BaSr2Ge3S9 (space group P-1) by r²SCAN+rVV10 -> second-order elastic constant C44 15.9 GPa, second-order elastic constant C55 16.6 GPa, second-order elastic constant C66 19.1 GPa, second-order elastic constant C14 2.2 GPa, second-order elastic constant C15 4.9 GPa, second-order elastic constant C16 7.1 GPa
a-Ge0.9Al0.1O1.95 gate dielectric on 4H-SiC by r²SCAN with hybrid band edges (remark: a learned potential made the glass) -> valence band offset (VBO, hole barrier) 3.553 eV
CaHgSn intermetallic (space group P63mc), p-type conduction by r²SCAN+SOC (remark: The undoped crystal's own electrons and holes change the coefficient by 10 μV/K or more up to 10²⁰ per cm³ at 300 K, up to 10²⁰ at 600 K and up to 10²⁰ at 900 K, and the second set's often at heavier doping and lower temperature too. Those values, of which some even have their sign reversed, hang on the overlap, and on giving electrons and holes the same relaxation time. r2SCAN can close a real gap. HSE06 gives these bands no gap) -> maximum PF/τ at room temperature 1.6 ×10¹⁰ W/(m K² s), maximum PF/τ at 600 K 5.7 ×10¹⁰ W/(m K² s), maximum PF/τ at 900 K 11 ×10¹⁰ W/(m K² s)
NbCo4Ag (space group F-43m) by DFT (LDA) -> E_form -0.03 eV/atom
B-ditantalum pentoxide, point defect Co_{i}, in the growth that favours it most by r²SCAN with HSE06 band edges (remark: further charges may be stable) -> E_f(q = +4, E_F = E_VBM) -8.54 eV, E_f(q = +3, E_F = E_VBM) -7.66 eV, E_f(q = +2, E_F = E_VBM) -5.47 eV, E_f(q = +1, E_F = E_VBM) -2.28 eV
thallium monoiodide (space group Cmcm) by r²SCAN+rVV10 -> atomic volume 38.2 Å³/atom [expt.: volume = 38.86 Å³/atom (diffraction)]
ferroelectric orthorhombic HfO2(210)/tetragonal CuAlS2(101) by r²SCAN+rVV10 with HSE06 band edges -> ΔE_v (film relative to the substrate) -3.38 eV, ΔE_c (film relative to the substrate) -0.476 eV
L12 Ni3Fe (space group Pm-3m) by DFT (LDA) -> magnetization M 1.16 μB/atom [expt.: saturation moment per atom = 1.22 μB (single crystal, 300 K, atomically ordered, volume magnetization)]
amorphous Si50P26B24 oxide by r²SCAN+rVV10 (remark: a learned potential made the glass; the cells have voids) -> mass per unit volume 2.26 g/cc
PtSBr2 (space group P21/m) by r²SCAN+rVV10 -> frequency of the lowest Γ-point optical mode (negative values denote imaginary frequencies) 36.23 cm⁻¹
AgIn3Sb2Te2 (space group P-4m2), electron transport by HSE06+SOC -> S at carrier concentration 1e+18 cm⁻³ and T = 900 K -161 uV/K, S at carrier concentration 1e+19 cm⁻³ and T = 900 K -140 uV/K
Ba2VSi2O8 (space group P4bm) by r²SCAN+U -> T_CW -0.86 K
Ba2ZnSi2O7 (space group C2/c), point defect Al_{Si} by hybrid DFT (HSE06) (remark: further charges may be stable) -> ε(0/+) − E_v 0.52 eV, E_c − ε(0/+) 5.39 eV, ε(-/0) − E_v 0.97 eV, E_c − ε(-/0) 4.95 eV
amorphous Hf71Al16Ta8Zr5 oxide by r²SCAN+rVV10 (remark: a learned potential made the glass) -> electronic contribution to the dielectric constant 4.25, total static dielectric constant 18.8
FrKAlAgCl6 (space group F-43m) by PET-MAD-S 1.6 (machine-learned potential) -> modulus of rigidity (Hill average) 15.22 GPa, Hill-averaged Young's modulus 39.40 GPa, C11 54.27 GPa, C12 20.84 GPa, C44 14.29 GPa, VRH Poisson's ratio 0.295
NaVO2F2 (space group P21) by DFT (r2SCAN) (remark: signs depend on the cell's orientation) -> Pockels coefficient r63 -0.71 pm/V, Pockels coefficient r41 -0.38 pm/V
CsKBaMnBr6 (space group P3m1) by DFT (r2SCAN) -> atomic volume 40.9 Å³/atom
scandium zirconium nitride (ScZr4N) (space group C2/c) by DFT (r2SCAN) -> mean Bader effective charge Q_B of Sc 1.13 e, mean Bader effective charge Q_B of Zr 0.21 e, mean Bader effective charge Q_B of N -1.99 e
face-centered cubic Al(100) grown on half-Heusler ZrCoBi(100) by r²SCAN+rVV10 (remark: this method failed a lab check: work of separation) -> work of separation W_sep 2.66 J/m²
potassium thallium fluoride (KTl2F3) (space group Immm) by DFT (r2SCAN) -> K 3p orbital occupancy per atom 6.0, centre of gravity of the occupied K 3p states with respect to the top of the valence band -11.60 eV, Tl 6s orbital occupancy per atom 1.8, centre of gravity of the occupied Tl 6s states with respect to the top of the valence band -2.98 eV, Tl 6p orbital occupancy per atom 0.5, centre of gravity of the occupied Tl 6p states with respect to the top of the valence band -3.22 eV
PtGeTe (space group Pmn21) by PET-MAD-S 1.6 (machine-learned potential) (remark: without LO-TO splitting) -> ω_max(Γ) 240 cm⁻¹
iridium triarsenide (space group Im-3) by PET-OMAD, Reuss's bound at 300 K, on a structure that the potential relaxed and DFT didn't -> K_0 126 GPa [expt.: bulk modulus = 150 GPa (skutterudite)]
aluminum silicon scandium oxide glass (Si/(Al+Si+Sc) = 0.34, Sc/(Al+Si+Sc) = 0.09) by DFT (r2SCAN) (remark: a learned potential made the glass) -> per-atom formation energy -3.093 eV/atom
MgGeF4 (space group C2) by r²SCAN+rVV10 -> F_vib(50 K) 52 meV/atom, F_vib(100 K) 49 meV/atom, F_vib(200 K) 36 meV/atom, F_vib(298 K) 14 meV/atom, F_vib(600 K) -91 meV/atom, F_vib(1000 K) -287 meV/atom
hafnium(IV) oxide (space group Pca21), La_{Hf}–Al_{Hf} pair by PBE0 (remark: the host may rearrange around Al_Hf–La_Hf(0)) -> association energy (positive = bound) for Al_{Hf}^0 + La_{Hf}^0 ⇌ (Al_{Hf}-La_{Hf})^0 1.63 eV
titanium iron platinum antimonide (Ti2FePtSb2) (space group I-42d) by r²SCAN+SOC (remark: The undoped crystal's own electrons and holes change the coefficient by 10 μV/K or more up to 10¹⁹ per cm³ at 900 K, and the second set's often at heavier doping and lower temperature too. Those values hang on the gap, and on giving electrons and holes the same relaxation time. HSE06 gives these bands a gap of 1.55 eV) -> thermopower S (undoped, T = 600 K) -210 uV/K, thermopower S (undoped, T = 900 K) -20 uV/K
SrYAu intermetallic (space group P4/nmm) by DFT (r2SCAN) -> saturation magnetization 0.050 T, P(E_F) -19 %
InSeS (space group P21/c), at 300 K by r²SCAN+rVV10 -> phonon frequency below which 50% of the heat is carried for a grain size of 100 nm 42 cm⁻¹, phonon frequency below which 90% of the heat is carried for a grain size of 100 nm 102 cm⁻¹
Ac2IF5 (space group Immm) by DFT (r2SCAN) -> calculated E_g 5.33 eV
AlSbO3 (space group P212121) by r²SCAN+rVV10 -> ionization potential (IP) of the isolated layer 6.55 eV, single-layer electron affinity 1.41 eV, monolayer thickness between outermost atomic centers 4.23 Å, interlayer d-spacing of the bulk 5.58 Å, min. interlayer contact length 2.86 Å
Sr2Pd2Bi intermetallic (space group Immm) by r²SCAN+rVV10 -> modulus of the palladium nuclear quadrupole coupling e²Qq/h 214 MHz, Pd NQR frequency ν_NQR (highest line) 62.9 MHz, V_zz at the Bi nucleus -36.5 ×10²¹ V/m², η_Q(Bi) 0.00, modulus of the bismuth nuclear quadrupole coupling e²Qq/h 372 MHz, Bi NQR frequency ν_NQR (highest line) 62.0 MHz
Zr5AlSn2 (space group I4/mcm), (110) surface by DFT-PBEsol -> surface energy γ 1.66 J/m²